Computed values

We ran rVV10 on C2Br3N [P21/c, no. 14] (1.5 GPa) and found that its volume per atom is 21 Å3/atom.

When Ce2Ni2Sn [Immm, no. 71] is calculated with r²SCAN, the volume per atom is 21 Å3/atom.

We ran r²SCAN on GaAs (uniaxial strain ε = +3.6% along [111]) and found that its volume per atom is 23 Å3/atom. Experiment gives unstrained GaAs (F-43m) a volume of 22.59 Å³/atom (diffraction).

We ran HSE06 on ordered Mg0.8Cd0.2Se [R3m, no. 160] and found that its volume per atom is 27 Å3/atom.

When Sr2Au3GaAl4 [P-4m2, no. 115] is calculated with r²SCAN, the volume per atom is 21 Å3/atom.

We ran PET-OMat-S (machine-learned potential) on ordered Sn0.375Ge0.25Si0.375 [P3m1, no. 156] (2 GPa) and found that its volume per atom is 26 Å3/atom.

When Ag3CrF6 [R-3, no. 148] is calculated with r²SCAN, the volume per atom is 14 Å3/atom.

When chalcopyrite AgInTe2 (uniaxial strain ε = +2.25% along [110]) is calculated with PBEsol, the volume per atom is 33 Å3/atom. In the lab, unstrained AgInTe2 (I-42d) shows a volume of 33.02 Å³/atom (diffraction).

We ran r2SCAN+rVV10 on Na3TlBi2Se6 [C2/m, no. 12] and found that its volume per atom is 26 Å3/atom.

When MgCd5Te6 [Pm, no. 6] is calculated with PBEsol, the volume per atom is 34 Å3/atom.

We ran r²SCAN on Ge2Sn3Si2C [Amm2, no. 38] and found that its volume per atom is 23 Å3/atom.

When LaIr3 [R-3m, no. 166] is calculated with MACE-MPA-0 (a learned potential that was trained on PBE), at its own relaxed structure and not DFT's, the volume per atom is 19 Å3/atom.

When PrPdAl [P-62m, no. 189] is calculated with r²SCAN, the volume per atom is 22 Å3/atom.

When CuAg3Si2Se6 [P1] (at 1.5 GPa) is calculated with PBEsol, the volume per atom is 22 Å3/atom.

We ran r²SCAN on Zr4N3 [R3m, no. 160] ((0001) in-plane biaxial strain of -0.8%) and found that its volume per atom is 14 Å3/atom.

We ran vdW-DF3-opt2 on Mg3Te2S [Cc, no. 9] and found that its volume per atom is 30 Å3/atom.

When HfSe2 [P42/nmc] is calculated with PBEsol+SOC, the volume per atom is 23 Å3/atom.

When LiBaAs [P4/nmm, no. 129] is calculated with r²SCAN, the volume per atom is 26 Å3/atom.

We ran PET-MAD-S 1.6 (machine-learned potential) on hexagonal diamond Si [P63/mmc] and found that its volume per atom is 20 Å3/atom. Experimentally, Si (Fd-3m) has a volume of 20.02 Å³/atom (298 K, diffraction).

When FePS [P21/c, no. 14] is calculated with PBEsol, the volume per atom is 13 Å3/atom.

When Zr2Sn2PtS10 [P-3m1, no. 164] is calculated with vdW-DF-cx, the volume per atom is 21 Å3/atom.

When Y3TiPt12 [P4/mmm] is calculated with r²SCAN, the volume per atom is 17 Å3/atom.

When PbH4 [I-43m, no. 217] is calculated with HSE06+D3 (remark: doubtful: two programs disagree under rev-vdW-DF2), the volume per atom is 19 Å3/atom.

When Ca4Pd3Zn [Pmm2, no. 25] is calculated with SevenNet-0 (machine-learned potential), the volume per atom is 25 Å3/atom.

We ran PET-MAD-S 1.6 (machine-learned potential) on PbZr5C3Ge3 [P3m1, no. 156] and found that its volume per atom is 21 Å3/atom.

When MnPd2Pt9 [P4/mmm, no. 123] is calculated with HSE03 (remark: doubtful), the volume per atom is 15 Å3/atom.

When ordered CsSnBrCl1.5I0.5 [Amm2, no. 38] is calculated with HSE06, the volume per atom is 40 Å3/atom.

When Ti6AgIn [Pm-3, no. 200] (1.5 GPa) is calculated with HSE06, the volume per atom is 17 Å3/atom.

We ran r2SCAN+rVV10 on RbNa2I3 [Immm, no. 71] and found that its volume per atom is 40 Å3/atom.

When ZnGaAsS [R3m, no. 160] ((0001) in-plane biaxial strain of -1.6%) is calculated with r2SCAN+D3(BJ)-ATM, the volume per atom is 21 Å3/atom.

When a random alloy of Nb5Ge1.5Ga1.5 [I4/mcm] is calculated with r²SCAN, the volume per atom is 17 Å3/atom.

When W3Se3S2Te [Cm] is calculated with rev-vdW-DF2, the volume per atom is 21 Å3/atom.